At the DFT-r2SCAN level, MnNiP<sub>2</sub> in Pmc2<sub>1</sub>, no. 26 shows a cell volume per atom of 12.1 Å3/atom. At the DFT-r2SCAN level, CaY<sub>3</sub>Pt<sub>4</sub> in Pm, no. 6 shows a cell volume per atom of 22.2 Å3/atom. At the DFT-r2SCAN level, ScTa<sub>2</sub>Ru<sub>5</sub>B<sub>2</sub> in Cmmm, no. 65 shows a cell volume per atom of 13.4 Å3/atom. At the DFT-r2SCAN level, BaSr<sub>3</sub>Au<sub>2</sub>O<sub>4</sub>I<sub>2</sub> in Cm, no. 8 shows a cell volume per atom of 25.8 Å3/atom. According to DFT-r2SCAN, Mg<sub>3</sub>Rh<sub>2</sub>Si in Fd-3m, no. 227 has a cell volume per atom of 16.1 Å3/atom. At the DFT-r2SCAN level, Cu<sub>2</sub>Ga<sub>5</sub>O<sub>2</sub>N in Cc, no. 9 shows a cell volume per atom of 13.8 Å3/atom. According to DFT-r2SCAN, Ti5PdPt4 in P4/mmm has a cell volume per atom of 15.4 Å3/atom. At the MACE-MPA-0 (machine-learned potential) level, Hf<sub>2</sub>Al<sub>2</sub>C<sub>3</sub> in C2/m, no. 12 shows a cell volume per atom of 12.7 Å3/atom. According to PET-OMat-S (machine-learned potential), SrCaMnSeO<sub>6</sub> in I-4, no. 82 (remark: not the ground state) has a cell volume per atom of 12.1 Å3/atom. According to r2SCAN+U, Na<sub>2</sub>NiTiO<sub>4</sub> in P2/c, no. 13 has a cell volume per atom of 10.4 Å3/atom. According to DFT-r2SCAN, Ca<sub>2</sub>WN<sub>3</sub> in P-1, no. 2 has a cell volume per atom of 15.3 Å3/atom. According to DFT (LDA), chalcopyrite CuBS<sub>2</sub> (-0.5% uniaxial strain along [110]) has a cell volume per atom of 13.4 Å3/atom. According to DFT-r2SCAN, Pd<sub>2</sub>ZnAl<sub>2</sub> in P-3m1, no. 164 has a cell volume per atom of 15.9 Å3/atom. According to r2SCAN+U, AlVO<sub>3</sub> in P1, no. 1 has a cell volume per atom of 10.3 Å3/atom. According to r2SCAN+rVV10, indium(III) selenide (In<sub>2</sub>Se<sub>3</sub>) in P6<sub>3</sub>mc, no. 186 has a cell volume per atom of 25.5 Å3/atom. As measured, In2Se3 (R-3m) has a volume of 27.85 Å³/atom (diffraction). At the DFT-PBEsol level, CeCoSb<sub>2</sub> in P4/nmm, no. 129 (-1.6% biaxial strain in the (110) plane) shows a cell volume per atom of 21.3 Å3/atom. At the vdW-DF3-opt2 level, weissbergite (thallium antimony sulfide) in P-1, no. 2 shows a cell volume per atom of 26.7 Å3/atom. Measurements on TlSbS2 (P-1) find a volume of 26.66 Å³/atom (diffraction). According to DFT-PBEsol, TiVGe<sub>2</sub> in Pmm2, no. 25 (+1.5% biaxial strain in the (100) plane) has a cell volume per atom of 15.0 Å3/atom. According to SOGGA11, Ga3Al2BAs6 in Cm has a cell volume per atom of 21.2 Å3/atom. According to DFT-r2SCAN, LaBSe<sub>3</sub> in Pna2<sub>1</sub>, no. 33 has a cell volume per atom of 24.3 Å3/atom. At the r2SCAN+rVV10 level, Ga<sub>4</sub>SnSb<sub>2</sub>Se in I-4, no. 82 shows a cell volume per atom of 27.6 Å3/atom. According to DFT-r2SCAN, HfTi<sub>3</sub>C<sub>4</sub> in Pm-3m, no. 221 has a cell volume per atom of 10.8 Å3/atom. According to DFT-PBEsol, alpha-cesium lead bromide has a cell volume per atom of 40.7 Å3/atom. Experiment gives it a volume of 40.45 Å³/atom (diffraction). According to r2SCAN+rVV10, Sr<sub>3</sub>BiN in P6<sub>3</sub>/mmc, no. 194 has a cell volume per atom of 28.6 Å3/atom. At the DFT-r2SCAN level, Ta2Ru3Ge in P4/mmm shows a cell volume per atom of 15.0 Å3/atom. According to r2SCAN+SOC, Zr<sub>2</sub>PdNi<sub>3</sub>Al<sub>2</sub> in P3m1, no. 156 has a cell volume per atom of 15.1 Å3/atom. According to DFT-r2SCAN, TbCoGe in Pnma, no. 62 has a cell volume per atom of 17.8 Å3/atom. According to DFT-r2SCAN, CsClF<sub>4</sub> in I4/mcm, no. 140 has a cell volume per atom of 21.5 Å3/atom. At the DFT-r2SCAN level, CaNbO3 in Imma shows a cell volume per atom of 12.3 Å3/atom. At the DFT-r2SCAN level, MgGa2Al3 in C2/m shows a cell volume per atom of 17.4 Å3/atom. According to DFT-r2SCAN, TaRuAgCu in Pmmm has a cell volume per atom of 14.9 Å3/atom. According to r2SCAN+rVV10, PbS<sub>3</sub> in Aea2, no. 41 has a cell volume per atom of 24.5 Å3/atom.